We ran PET-MAD, harmonic, at constant volume, on a structure that the potential relaxed and DFT didn't on Ba2La2NiAs4 (P21/c) and found that its constant-volume heat capacity C_V at 298 K (MLIP, harmonic approximation) is 217.8 J/(mol K).

We ran PBEsol+DMFT on tetragonal rutile VO₂ and found that its γ is 20.502 mJ/(mol K²).

When SrZn4Si3 (P4/mmm) is calculated with r²SCAN, the energy above the convex hull is 61 meV per atom, the cohesive energy (E_coh) is 2.90 eV atom⁻¹, the density of states at the Fermi level is 0.24 per eV per atom, the γ_bare is 4.56 mJ/(mol K²) and the density ρ is 4.98 g cm⁻³.

We ran r²SCAN on AgIn with Zn on 2 of 10 In sites (remark: it fails the test of stability) and found that its relative formation volume ΔV_f/V_elements is -2.25 %, its formation energy (E_form) is 0.000393 eV/atom and its reaction energy for formation from competing phases is 0.049 eV/atom.

We ran r²SCAN on SmNiP (P6₃/mmc) and found that its energy above the convex hull is 7 meV per atom, its density of states at the Fermi level is 0.56 per eV per atom, its γ_bare is 3.96 mJ/(mol K²) and its density ρ is 7.52 g cm⁻³.

When ZnInAsSe (R3m) is calculated with r2SCAN+rVV10, the constant-volume heat capacity at 50 K is 36.4 J/(mol K), the constant-volume heat capacity at 100 K is 68.0 J/(mol K), the constant-volume heat capacity at 200 K is 89.2 J/(mol K), the constant-volume heat capacity at 298 K is 94.8 J/(mol K), the constant-volume heat capacity at 600 K is 98.4 J/(mol K) and the constant-volume heat capacity at 1000 K is 99.2 J/(mol K).

When ordered Na₀.₂₅Li₀.₇₅H (Pm3̄m) is calculated with PET-OMAD-S (machine-learned potential) (remark: doubtful), the mean coefficient of linear thermal expansion at T = 300 K is -6.608 ppm/°C, the Grüneisen parameter at 300 K is -0.243, the constant-pressure heat capacity at 300 K is 33.56 J/(mol K) and the S_298.15 is 30.68 J/(mol K).

When zinc-blende CoO is calculated with r2SCAN+U, the constant-volume heat capacity at 50 K is 7.4 J/(mol K), the constant-volume heat capacity at 100 K is 17.6 J/(mol K), the constant-volume heat capacity at 200 K is 32.0 J/(mol K), the constant-volume heat capacity at 298 K is 39.6 J/(mol K), the constant-volume heat capacity at 600 K is 46.8 J/(mol K) and the constant-volume heat capacity at 1000 K is 48.8 J/(mol K). As measured, CoO (Fm-3m) has a heat capacity of 55.2 J/(mol K) (298.15 K).

We ran r²SCAN on NaCuZr₂F₁₁ (P1̄) and found that its constant-volume heat capacity at 50 K is 76 J/(mol K), its constant-volume heat capacity at 100 K is 166 J/(mol K), its constant-volume heat capacity at 200 K is 270 J/(mol K), its constant-volume heat capacity at 298 K is 315 J/(mol K), its constant-volume heat capacity at 600 K is 357 J/(mol K) and its constant-volume heat capacity at 1000 K is 368 J/(mol K).

When SrCuAgSi₂ (I4̄m2) is calculated with r²SCAN, the energy above the convex hull is 49 meV per atom, the cohesive energy (E_coh) is 3.89 eV atom⁻¹, the density of states at the Fermi level is 0.31 per eV per atom, the γ_bare is 3.60 mJ/(mol K²) and the density ρ is 5.58 g cm⁻³.

When VP₂ (C2/m) is calculated with GGA-PBEsol, the minimum optical phonon frequency ω_min at the Γ point (imaginary modes negative) is 220.6 cm-1, the mean coefficient of linear thermal expansion at T = 300 K is 6.508 ppm/°C, the Grüneisen parameter at 300 K is 1.252, the constant-pressure heat capacity at 300 K is 62.79 J/(mol K) and the S_298.15 is 55.38 J/(mol K).

We ran r²SCAN on Ca₂V₂O₇(O₂) (C2/c) and found that its constant-volume heat capacity at 50 K is 62 J/(mol K), its constant-volume heat capacity at 100 K is 130 J/(mol K), its constant-volume heat capacity at 200 K is 205 J/(mol K), its constant-volume heat capacity at 298 K is 244 J/(mol K), its constant-volume heat capacity at 600 K is 294 J/(mol K) and its constant-volume heat capacity at 1000 K is 311 J/(mol K).

We ran r2SCAN+rVV10 on Cs₂Ag₂TiS₄ (P4₂/mcm) and found that its constant-volume heat capacity at 50 K is 92.7 J/(mol K), its constant-volume heat capacity at 100 K is 146.7 J/(mol K), its constant-volume heat capacity at 200 K is 192.6 J/(mol K), its constant-volume heat capacity at 298 K is 207.9 J/(mol K), its constant-volume heat capacity at 600 K is 220.5 J/(mol K) and its constant-volume heat capacity at 1000 K is 223.2 J/(mol K).

We ran r²SCAN on BaMg₂RhZn (P4/mmm) and found that its energy above the convex hull is 48 meV per atom, its cohesive energy (E_coh) is 2.77 eV atom⁻¹, its density of states at the Fermi level is 0.56 per eV per atom, its γ_bare is 6.65 mJ/(mol K²) and its density ρ is 4.64 g cm⁻³.

We ran PBEsol+DMFT on Co₄Ag₃ (I4/mmm) and found that its γ is 201.53 mJ/(mol K²).

When amorphous 58.7Al₂O₃-23.8SrO-17.5ZrO₂ (mol%) is calculated with r2SCAN+rVV10 (remark: a learned potential made the glass), the vibrational entropy at 300 K is 1.92 k_B per atom and the zero-point energy is 83.0 meV per atom.

We ran r²SCAN on sulvanite-type Cu₃TaS₄ and found that its constant-volume heat capacity at 50 K is 52.8 J/(mol K), its constant-volume heat capacity at 100 K is 109.6 J/(mol K), its constant-volume heat capacity at 200 K is 162.4 J/(mol K), its constant-volume heat capacity at 298 K is 180.8 J/(mol K), its constant-volume heat capacity at 600 K is 194.4 J/(mol K) and its constant-volume heat capacity at 1000 K is 197.6 J/(mol K).

When Rh₅Zn₂SnB₂ (P4/mbm) is calculated with r²SCAN, the energy above the convex hull is 93 meV per atom, the cohesive energy (E_coh) is 4.99 eV atom⁻¹, the density of states at the Fermi level is 0.23 per eV per atom, the γ_bare is 5.4 mJ/(mol K²), the density ρ is 9.95 g cm⁻³ and the formation energy with SOC is -0.404 eV atom⁻¹.

When Nb₂C (P3̄m1) (+0.8% equibiaxial strain in (101̄0)) is calculated with PBEsol+DMFT, the γ is 2.679 mJ/(mol K²). When unstrained NbC0.5 (alloy, orthorhombic) is measured, the Sommerfeld coefficient is 0.839 mJ/(mol K²).

We ran r2SCAN+rVV10 on amorphous 25Na₂O–75SiO₂ (mol%) (remark: a learned potential made the glass) and found that its vibrational entropy at 300 K is 2.13 k_B per atom and its zero-point energy is 89.4 meV per atom.

When amorphous Ge₄₂S₃₈Te₂₀ is calculated with r2SCAN+rVV10 (remark: a learned potential made the glass), the vibrational entropy at 300 K is 4.44 k_B per atom and the zero-point energy is 32.6 meV per atom.

We ran r²SCAN on MgZrRh₂ (Fm3̄m) and found that its energy above the convex hull is 0.0 meV per atom, its cohesive energy (E_coh) is 5.42 eV atom⁻¹, its density of states at the Fermi level is 0.23 per eV per atom, its γ_bare is 2.20 mJ/(mol K²) and its density ρ is 8.27 g cm⁻³.

When TaMnP (P6̄2m) is calculated with r²SCAN, the energy above the convex hull is 32 meV per atom, the cohesive energy (E_coh) is 5.60 eV atom⁻¹, the density of states at the Fermi level is 0.42 per eV per atom, the γ_bare is 2.97 mJ/(mol K²), the density ρ is 11.1 g cm⁻³ and the formation energy with SOC is -0.745 eV atom⁻¹.

We ran r²SCAN on YbFe₄Al₈ (I4/mmm) and found that its energy above the convex hull is 0.0 meV per atom, its cohesive energy (E_coh) is 4.15 eV atom⁻¹, its density of states at the Fermi level is 0.54 per eV per atom, its γ_bare is 16.5 mJ/(mol K²), its density ρ is 5.37 g cm⁻³ and its formation energy with SOC is -0.357 eV atom⁻¹.

We ran r²SCAN on NiSc (Pm3̄m) and found that its mean coefficient of linear thermal expansion at T = 300 K is 11.91 ppm/°C, its Grüneisen parameter at 300 K is 1.636, its constant-pressure heat capacity at 300 K is 48.90 J/(mol K) and its S_298.15 is 68.16 J/(mol K).

We ran r²SCAN on Ba2In15Sn2 (R-3m) and found that its energy above the convex hull is 93 meV per atom, its cohesive energy (E_coh) is 2.63 eV atom⁻¹, its density of states at the Fermi level is 0.43 per eV per atom, its γ_bare is 19.2 mJ/(mol K²), its density ρ is 6.79 g cm⁻³ and its formation energy with SOC is -0.184 eV atom⁻¹.

We ran r²SCAN on D03 Mn₃Si and found that its vibrational contribution to the entropy at 50 K is 3.2 J/(mol K), its vibrational contribution to the entropy at 100 K is 19.6 J/(mol K), its vibrational contribution to the entropy at 200 K is 61.2 J/(mol K), its vibrational contribution to the entropy at 298 K is 94.4 J/(mol K), its vibrational contribution to the entropy at 600 K is 159.6 J/(mol K) and its vibrational contribution to the entropy at 1000 K is 209.6 J/(mol K). In experiments on it, the standard entropy is 103.8 J/(mol K) (cubic, 298 K).

We ran r²SCAN on PtGaCrO₆ (P4₂nm) and found that its constant-volume heat capacity at 50 K is 13.5 J/(mol K), its constant-volume heat capacity at 100 K is 51.3 J/(mol K), its constant-volume heat capacity at 200 K is 118.8 J/(mol K), its constant-volume heat capacity at 298 K is 160.2 J/(mol K), its constant-volume heat capacity at 600 K is 204.3 J/(mol K) and its constant-volume heat capacity at 1000 K is 216.9 J/(mol K).

When PtTe (P4₂/mmc) is calculated with r2SCAN+rVV10, the energy above the convex hull is 116 meV per atom, the cohesive energy (E_coh) is 4.56 eV atom⁻¹, the density of states at the Fermi level is 0.09 per eV per atom, the γ_bare is 0.44 mJ/(mol K²), the density ρ is 10.24 g cm⁻³ and the formation energy with SOC is -0.200 eV atom⁻¹. Experimentally, PtTe (R-3m) has a Sommerfeld coefficient of 3 mJ/(mol K²) (from 0.63 to 2.3 K, from the heat capacity, on a single crystal).

We ran r²SCAN on BaAg₈As₄ (I4/m) and found that its energy above the convex hull is 91 meV per atom, its cohesive energy (E_coh) is 2.96 eV atom⁻¹, its density of states at the Fermi level is 0.30 per eV per atom, its γ_bare is 9.1 mJ/(mol K²) and its density ρ is 7.82 g cm⁻³.

When Nd₂MgGe₂ (P4/mbm) is calculated with r²SCAN, the energy above the convex hull is 0.0 meV per atom, the density of states at the Fermi level is 0.33 per eV per atom, the γ_bare is 3.95 mJ/(mol K²) and the density ρ is 6.22 g cm⁻³.

When Pt₂Cu₅ (C2/m) is calculated with r²SCAN, the energy above the convex hull is 35 meV per atom, the cohesive energy (E_coh) is 4.53 eV atom⁻¹, the density of states at the Fermi level is 0.31 per eV per atom, the γ_bare is 5.11 mJ/(mol K²), the density ρ is 13.26 g cm⁻³ and the formation energy with SOC is -0.118 eV atom⁻¹.